formula & symmetry & case & functional & remark & result & measured \\
\hline
Ta$_{5}$Nb$_{3}$Se$_{4}$ & #107 & - & PET-OMAD-S (machine-learned potential) & doubtful: it includes the strain energy of another functional's geometry & formation energy from the elements -0.6 eV atom⁻¹ & - \\
Sr$_{2}$TiPtO$_{6}$ & #87 & - & SCAN+rVV10 & - & cell volume per atom 12 Å³/atom & - \\
Sr$_{4}$Ag & #43 & - & r2SCAN & - & elastic constant C$_{44}$ 7.3 GPa; elastic constant C$_{55}$ 3.7 GPa; elastic constant C$_{66}$ 5.6 GPa & - \\
bismuth tungstate (Bi$_{2}$WO$_{6}$) & #41 & - & r2SCAN & - & cell volume per atom 14 Å³/atom & Bi2WO6 (Pca21): volume = 13.53 Å³/atom (296 K, diffraction) \\
La$_{2}$ScAlO$_{6}$ & #14 & - & r2SCAN & - & calculated energy gap 4.8 eV & - \\
Ba$_{2}$ZnBiAs & #11 & conduction electrons & r2SCAN + SOC & The undoped crystal's own electrons and holes change the coefficient by 10 μV/K or more up to 10¹⁹ per cm³ at 600 K and up to 10²⁰ at 900 K, and the second set's often at heavier doping and lower temperature too. Those values, of which some even have their sign reversed, hang on the gap, and on giving electrons and holes the same relaxation time. r2SCAN usually makes a gap too narrow. HSE06 gives these bands a gap of 0.57 eV & Seebeck coefficient S at T = 600 K and doping concentration 1e+18 cm⁻³ -41 μV K⁻¹; Seebeck coefficient S at T = 600 K and doping concentration 1e+19 cm⁻³ -425 μV K⁻¹; Seebeck coefficient S at T = 600 K and doping concentration 1e+20 cm⁻³ -266 μV K⁻¹; Seebeck coefficient S at T = 600 K and doping concentration 1e+21 cm⁻³ -99 μV K⁻¹ & - \\
Ti$_{2}$W$_{2}$C$_{3}$ & #12 & (001) slab, 10.3 Å film & SCAN+rVV10 & - & DOS near E$_{F}$ (about ±0.2 eV) 0.446 states/eV per atom & - \\
Hf$_{3}$Te$_{4}$ & #12 & - & r2SCAN+rVV10 & - & reflectivity (450 nm) 35 %; reflectivity (550 nm) 32 %; reflectivity (633 nm) 28 %; reflectivity (650 nm) 29 % & - \\
corundum-type V2O3 & R-3c & - & rVV10 & - & DOS near E$_{F}$ (about ±0.2 eV) 0.678 states/eV per atom; DOS spin polarization near E$_{F}$ 54.89 %; largest local spin magnetic moment μ$_{spin}$ 1.149 μ_B & ordered moment = 1.2 μB (for V) \\
Cr$_{2}$Ge$_{4}$SeTe$_{5}$ & #12 & - & PBEsol+DMFT & - & calculated energy gap 0.0 eV & - \\
LaAgSn & #187 & 119Sn Mössbauer parameters & r2SCAN & - & Sn Mössbauer shift δ (w.r.t. CaSnO$_{3}$ or SnO$_{2}$) 1.82 mm/s; QS(Sn) -0.63 mm/s; EFG V$_{zz}$ (Sn) 7.66 ×10²¹ V/m²; quadrupole asymmetry parameter for tin 0.00 & - \\
CaCe$_{2}$ThN$_{4}$ & #139 & - & r2SCAN & the magnetic order is undecided & maximum on-site magnetic moment 0.70 μ_B; μ$_{0M}$ 0.15 T; magnitude of the spin polarisation P at the Fermi energy 77 %; E(lowest non-FM order) − E(FM) 3 meV per magnetic atom & - \\
HfZrTi$_{2}$S$_{8}$ & #12 & freestanding sheet, 1 layer & rVV10 & - & valence band maximum below the vacuum level 6.3 eV & - \\
La$_{2}$AgSbS$_{5}$ & #36 & - & r2SCAN + SOC & - & magnitude of the valence-band spin splitting 17 meV; CB spin splitting 63 meV & - \\
CeZn$_{11}$ & #141 & - & r2SCAN & - & average QTAIM atomic volume of Ce 21.7 Å³; average QTAIM atomic volume of Zn 15.0 Å³ & - \\
TaVN$_{2}$ & #51 & - & MACE-MPA-0 (machine-learned potential) & - & cell volume per atom 10 Å³/atom & - \\
ScPd3Al2 & P4/mmm & - & r2SCAN & - & ρλ product along the least favorable axis 21.1 ×10⁻¹⁶ Ω m² & - \\
Pd8Pt2Sb & C2/m & - & r2SCAN & - & DOS at the Fermi level 1.01 per eV per atom & - \\
Zr$_{2}$PtBe$_{2}$ & #127 & - & r2SCAN & - & formation energy from the elements -0.7 eV atom⁻¹ & - \\
RaVSi$_{2}$O$_{7}$ & #139 & - & r2SCAN+U & - & average QTAIM atomic volume of Ra 27.6 Å³; average QTAIM atomic volume of V 7.7 Å³; average QTAIM atomic volume of Si 2.7 Å³; average QTAIM atomic volume of O 15.1 Å³ & - \\
CdSiP2 & Pna21 & - & r2SCAN & without LO-TO splitting & highest optical phonon frequency at Γ 491 1/cm & - \\
K2TeOF4 & Cmcm & - & r2SCAN & - & 2p-projected electron count per O site in the occupied bands 5.0; centre of gravity of the occupied O 2p states with respect to the top of the valence band -0.72 eV; 2p-projected electron count per F site in the occupied bands 5.7; centre of gravity of the occupied F 2p states with respect to the top of the valence band -3.01 eV & - \\
LuAgS$_{2}$ & #5 & - & PBE0 & - & calculated minimum vertical band gap 4.066 eV & - \\
BaHgAsF & #129 & at 1.5 GPa & HSE06 & - & cell volume per atom 23 Å³/atom & - \\
Sr$_{2}$Mn$_{2}$OSe$_{2}$F$_{2}$ & #139 & (105) slab & r2SCAN & - & valence band maximum below the vacuum level 3.2 eV & - \\
Mg$_{2}$Pt$_{2}$In & #71 & - & r2SCAN & - & 5d-projected electron count per Pt site in the occupied bands 9.2; DOS-weighted average of E − E$_{F}$ over occupied Pt 5d states -3.51 eV; 5s-projected electron count per In site in the occupied bands 1.4; DOS-weighted average of E − E$_{F}$ over occupied In 5s states -6.25 eV; 5p-projected electron count per In site in the occupied bands 2.7; DOS-weighted average of E − E$_{F}$ over occupied In 5p states -3.63 eV & - \\
MgCdZn$_{2}$S$_{4}$ & #121 & (102) slab, top layer MgCdZn$_{2}$S$_{4}$, then MgCdZn$_{2}$S$_{4}$ & r2SCAN & - & azimuthally averaged tensile surface stress 0.1 N/m & - \\
Ir4Zn3Si & I4/mmm & - & r2SCAN & - & modulus of elasticity in shear 110 GPa; modulus of elasticity in tension 287 GPa; Poisson's coefficient ν 0.31; crystallographic density D$_{x}$ 15.5 g/cm^3; bulk modulus −V(∂P/∂V) 249 GPa; universal anisotropy index (5G_V/G$_{R}$ + K$_{V}$/K$_{R}$ − 6) 0.05 & - \\
RbLiRuF6 & P312 & - & r2SCAN + SOC & - & MAE/V -7.90 MJ/m³; magnetocrystalline anisotropy (MCA) -7.3 meV per magnetic atom; spin magnetization 0.16 T & - \\
Mg$_{2}$Ag & #227 & - & r2SCAN & metallic, and in good metals electrons carry most of the heat & Pugh's ratio B/G 1.84; longitudinal elastic wave velocity (v$_{l}$) 4.80 km s⁻¹; transverse sound velocity 2.69 km s⁻¹; average speed of sound 3.00 km s⁻¹; T$_{Debye}$ 330 K; minimum lattice thermal conductivity 0.77 W/(m·K) & - \\
W$_{7}$Mn & #166 & - & r2SCAN & - & average partial charge on tungsten by Bader partitioning -0.04 e; average partial charge on manganese by Bader partitioning 0.27 e & - \\
Cu$_{2}$HgSnSe$_{3}$S & #8 & substitutional Al impurity at the Sn site ($\mathrm{Al_{Sn}}$), in the growth that favours it most & r2SCAN with HSE06 band edges & - & defect formation energy at the valence band maximum (q = 0) 1.01 eV; defect formation energy at the valence band maximum (q = -1) 1.08 eV & - \\